Compound	Space group	Case	Functional	Remark	Result	lab value
grossular (Al2Ca3O12Si3)	-	-	r²SCAN	-	Pugh's ratio B/G 1.57; speed of longitudinal sound waves 9.36 km s⁻¹; shear sound velocity 5.49 km s⁻¹; vm 6.09 km s⁻¹; Debye temperature 831 K; κph,min 2.4 W/(m·K)	longitudinal speed of sound 9.33 km/s (from the bulk and shear moduli), transverse speed of sound 5.43 km/s (grossular, 298 K, Voigt-Reuss-Hill average), mean speed of sound 5.981 km/s (measured elastic constants), Debye temperature 824 K (grossular garnet, 300 K)
CaSc4Rh5	P4/mmm	-	r²SCAN	metallic, and in good metals electrons carry most of the heat	Pugh's ratio B/G 2.25; speed of longitudinal sound waves 5.31 km s⁻¹; shear sound velocity 2.80 km s⁻¹; vm 3.14 km s⁻¹; Debye temperature 362 K; κph,min 0.91 W/(m·K)	-
Ag2GeTe4Zn	I-4	-	HSE	-	theoretical bandgap 0.92 eV	-
HgCd2Te2Se	Cmc21	holes	HSE06 with spin–orbit coupling	-	highest power factor normalised by the relaxation time at 300 K 5.0 ×10¹⁰ W/(m K² s); highest power factor normalised by the relaxation time at 600 K 14 ×10¹⁰ W/(m K² s); highest power factor normalised by the relaxation time at 900 K 24 ×10¹⁰ W/(m K² s)	-
Ga3RhSc3Si2	P-62m	-	r²SCAN	-	DOS at EF 0.27 per eV per atom	-
Br2ClF4IRb4	Amm2	at the lattice parameters of Cs4Br2IClF4	GGA-PBEsol	-	wavenumber of the lowest-lying optical phonon at the Brillouin zone centre (negative if imaginary) -47.87 cm-1; mean high-frequency relative permittivity 2.605; directionally averaged long-wavelength refractive index 1.614	-
B2CoCu2O6(10-1) surface	P2_1/c	O termination above 2 Cu and 2 O	r2SCAN+U	-	surface energy σ 0.53 J/m²	-
LiTe2TlZn	C2/m	-	r²SCAN	-	r2SCAN gap without SOC 1.59 eV	-
Ba6Ca4O25V6	P-3	-	HSE	-	theoretical bandgap 4.05 eV	-
Ba2InSe5Y	Cmc2_1	-	HSE	-	theoretical minimum direct band gap 2.04 eV	band gap 2.31 eV (powder, diffuse reflectance)
Au2F8Ni	P2_1/c	-	r2SCAN+U	-	percent change in lattice parameter a per 1% change in volume 0.14; percentage b-axis strain at 1% volumetric strain 0.54; relative change in cell parameter c (%) for a relative volume change of 1% 0.31	-
Hf2MnPd	Fm-3m	-	HISS	without LO-TO splitting	highest-frequency Γ mode without LO–TO splitting 210 cm-1	-
CLYC (Cl6Cs2LiY)	-	-	r2SCAN+rVV10	-	distance to the convex hull 0.0 meV/atom; E_coh 4.08 eV atom⁻¹; ρ 3.40 g/cc	density 3.31 g/cm³
AuMg5Pt4(101) surface	P4/mmm	MgPt termination above MgPt and MgAu	r²SCAN	-	surface energy σ 1.68 J/m²	-
amorphous Lu2O3 on GaN	-	-	dielectric-dependent PBE0	a learned potential made the glass	theoretical insulator band gap 5.49 eV	-
SrAl2GeO6	C2/c	Sr vacancy	r2SCAN with HSE06 band edges	further charges may be stable	number of unpaired electrons per defect of charge -1 1; number of unpaired electrons per defect of charge -2 0.00	-